DFT results

HSE06 run on SnPtS4 (P2/c) finished: density = 5.560 g/cm³, mean distance to the nearest neighbour = 2.407 Å, lattice constant a = 7.195 Å, lattice constant b = 7.201 Å, lattice constant c = 12.34 Å, β of the conventional cell = 124.3 °
r2SCAN + SOC run on Ag2SiF6 (C2/m), valence-band holes (remark: The holes are so heavy that they may hop rather than move in bands, which the calculation assumes) finished: Seebeck coefficient at 600 K (doping 1e+18 per cm³) = 915 μV/K, Seebeck coefficient at 600 K (doping 1e+19 per cm³) = 717 μV/K, Seebeck coefficient at 600 K (doping 1e+20 per cm³) = 518 μV/K, Seebeck coefficient at 600 K (doping 1e+21 per cm³) = 321 μV/K
r²SCAN run on Zr3Pd12Al (P4/mmm) finished: field gradient Vzz (Al) = -0.11 ×10²¹ V/m², field gradient's asymmetry (Al) = 0.00, quadrupole coupling size (Al) = 0.385 MHz, highest NQR line (Al) = 0.116 MHz
r2SCAN+rVV10 run on Sr2ZnBiP (P21/m), at 300 K finished: lattice thermal conductivity (a) = 1.3 W/(m K), lattice thermal conductivity (b) = 3.0 W/(m K), lattice thermal conductivity (c) = 1.1 W/(m K)
r2SCAN+rVV10 run on Ba4AsPCl2 (P2/m) finished: theoretical band gap = 1.3 eV
r2SCAN+rVV10 run on TlAgIn2Cl8 (R-3) finished: electron mass (in the ab plane) = 0.59 m_e, electron mass (along c) = 3.7 m_e
r2SCAN with HSE06 band edges run on YSc3O6 (Ia-3), zirconium incorporated on the scandium sublattice (Zr_Sc), growth conditions giving the lowest defect formation energy (remark: further charges may be stable) finished: formation energy with Fermi level in mid gap = -1.53 eV
LDA run on ordered TiV4Ge0.5Si2.5 (P1), neutral titanium monovacancy (v_Ti), 32-atom host supercell, chemical potentials taken from the elemental phases (remark: doubtful: it includes the strain energy of another functional's geometry) finished: defect formation energy = 2.2 eV
r²SCAN run on SrAlGeH (P3m1), at a temperature of 300 K finished: frequency below which heat is carried (50%) = 76 cm-1, frequency below which heat is carried (90%) = 133 cm-1
optB88-vdW run on ordered Ge0.25Si0.75 (P2/m), biaxial ε_∥ = -0.5%, (010) plane finished: lowest optical phonon at the zone centre (negative if imaginary) = 78.42 cm⁻¹
r2SCAN+rVV10 run on BaSr3Ir (Cmcm) finished: resistivity times mean free path along worst axis = 44.8 ×10⁻¹⁶ Ω m²
r²SCAN run on Na2MgGeO4 (Pc) (remark: signs depend on the cell's orientation) finished: piezoelectric strain coefficient (d31) = 0.2 pC/N, piezoelectric strain coefficient (d32) = -0.6 pC/N, piezoelectric strain coefficient (d33) = 0.3 pC/N, piezoelectric strain coefficient (d35) = 6.9 pC/N
r²SCAN run on Sc2InGe2(110) (P4/mbm) finished: surface energy = 0.8 J/m²
r2SCAN0 run on Y8Si7O25(NO3) (Cm) (remark: the magnetic order is undecided) finished: net moment = 0.0 μB per atom
r2SCAN with HSE06 band edges run on MgB2C2 (Cmce), carbon self-interstitial (C_i), growth conditions giving the lowest defect formation energy (remark: further charges may be stable) finished: formation energy with Fermi level in mid gap = 3.36 eV
r2SCAN shifted to the HSE06 gap run on Hf2ON2 (P1) finished: refractive index at long wavelengths = 2.48, electronic permittivity = 6.15, refractive index at 589 nm = 2.58, birefringence at long wavelengths = 0.029, birefringence at 589 nm = 0.033, Abbe number = 20
r2SCAN + SOC run on Sb2S3 (P21/m) (remark: The undoped crystal's own electrons and holes change the coefficient by 10 μV/K or more up to 10¹⁸ per cm³ at 900 K, and the second set's often at heavier doping and lower temperature too. Those values hang on the gap, and on giving electrons and holes the same relaxation time. r2SCAN usually makes a gap too narrow) finished: undoped Seebeck coefficient (best conducting, 600 K) = 33 μV/K, undoped Seebeck coefficient (best conducting, 900 K) = -34 μV/K, undoped Seebeck coefficient (second, 600 K) = -300 μV/K, undoped Seebeck coefficient (second, 900 K) = -127 μV/K, undoped Seebeck coefficient (third, 600 K) = -588 μV/K, undoped Seebeck coefficient (third, 900 K) = -405 μV/K
r²SCAN run on PdAu4In2 (Cmmm) finished: resistivity times mean free path along worst axis = 14.3 ×10⁻¹⁶ Ω m²
r²SCAN run on Ca8MgAu2 (C2/m) finished: volume = 34 Å³ per atom
HSE06 + SOC run on Na2AgAs (Cmcm), electrons finished: Seebeck coefficient at 600 K (doping 1e+18 per cm³) = -534 μV/K, Seebeck coefficient at 600 K (doping 1e+19 per cm³) = -338 μV/K, Seebeck coefficient at 600 K (doping 1e+20 per cm³) = -164 μV/K, Seebeck coefficient at 600 K (doping 1e+21 per cm³) = -59 μV/K
r²SCAN run on CaRuZn (Imma) finished: energy of formation = -0.2 eV per atom
r²SCAN run on Mg4Sn3 (Immm), 119Sn Mössbauer spectrum finished: mean isomer shift against CaSnO3 or SnO2 = 2.41 mm/s
DD-RSH-CAM run on Sr3Mg2Cu2As4 (P-3m1), aluminum incorporated on the magnesium sublattice (Al_Mg) finished: transition level above valence band (+1/0) = 1.10 eV, transition level below conduction band (+1/0) = 0.04 eV
r2SCAN+rVV10 run on Li2HgGa2Cl6 (P-1) finished: theoretical least direct gap with spin-orbit coupling = 3.55 eV
r²SCAN run on CaCd2ZnTe4 (I-4) finished: lowest optical phonon at the zone centre (negative if imaginary) = 37.89 cm⁻¹, mean lattice thermal conductivity at 300 K = 1.858 W/(m K), lattice thermal conductivity across the c axis at 300 K = 2.007 W/(m K), lattice thermal conductivity along the c axis at 300 K = 1.558 W/(m K), mean lattice thermal conductivity at 300 K with a single isotope of each element = 1.875 W/(m K)
PET-OMat-S (machine-learned potential) run on Mg2Cu (P-3m1) finished: volume = 19 Å³ per atom [measured: Mg2Cu (Fddd): volume = 18.22 Å³/atom (diffraction)]
r²SCAN run on orthorhombic La2CuO4, biaxial ε_∥ = +1%, (001) plane finished: lattice constant a = 5.364 Å, lattice constant b = 13.25 Å, lattice constant c = 5.405 Å, density = 7.006 g/cm³, mean distance to the nearest neighbour = 2.155 Å, shortest distance from O to its first shell of neighbours = 1.908 Å [measured: La2CuO4 (Cmce): a = 5.37, b = 13.15, c = 5.406 Å (diffraction, on the paper's own axes); unstrained La2CuO4 (Cmce): density = 7.03 g/cm³ (single crystal, annealed in N2)]
r2SCAN+rVV10 run on BaLaCuSe3 (Pnma), (001) surface, ending in Ba over Se, from the bulk band edges finished: surface electron affinity = 1.6 eV
r²SCAN run on SnHgSe2, 2D sheet (remark: doubtful) finished: ionization potential = 5.0 eV
r²SCAN run on W2NiB2 (P4/mbm) finished: theoretical band gap with spin-orbit coupling = 0.00 eV
r2SCAN with hybrid band edges run on 4H-SiC with a Ta0.7Si0.3O2.35 overlayer (remark: a learned potential made the glass) finished: hole barrier = 2.48 eV
r²SCAN run on α-Zr2N2S, oxygen incorporated on the nitrogen sublattice (O_N), site fraction 1/12 (remark: doubtful) finished: substitution energy = -2.3 eV